Computed values

SbSeI (space group #62), structure relaxed with r2SCAN+rVV10 by LAK => calculated band gap 1.81 eV [experimental value: band gap = 1.7 eV (powder, diffuse reflectance)]
AlSc3N4 (space group #166) by TM => calculated lowest direct bandgap 1.554 eV
RhNbGe (space group #62) by r²SCAN => principal EFG component V_zz at the Nb site -4.50 ×10²¹ V/m², η of the EFG at Nb 0.54, abs(C_Q) for Nb 34.8 MHz, highest pure quadrupole resonance frequency of niobium 5.67 MHz, principal EFG component V_zz at the Rh site 1.24 ×10²¹ V/m², η of the EFG at Rh 0.12
normal spinel TiMg2O4, Nb-on-Ti substitution by r2SCAN with HSE06 band edges => no. of unpaired electrons for defect charge +1 0.00, no. of unpaired electrons for defect charge 0 1, no. of unpaired electrons for defect charge -1 2
Ti5MgO10 (space group #4) by PBEsol+DMFT at 600 K => relative contribution of one type of magnetic ion to the states at the poorer band edge (DMFT) 52 %
Zn6AuNi (space group #123) by r²SCAN => reflectivity for light of wavelength 450 nm 64 %, reflectivity for light of wavelength 550 nm 68 %, reflectivity for light of wavelength 633 nm 68 %, reflectivity for light of wavelength 650 nm 69 %
Cr4AlMnS8 (space group #216) by r²SCAN => bare plasma frequency ω_pl 2.01 eV, Fermi velocity v_F (rms) 2.85 ×10⁵ m/s, ρ_0λ product 35.6 ×10⁻¹⁶ Ω m², spin polarization P of the electric current 80 %
MgO (100) covered by HoTe (100) by r2SCAN+rVV10 => smallest cross-interface atomic separation 3.51 Å, interface dipole -0.0294 eV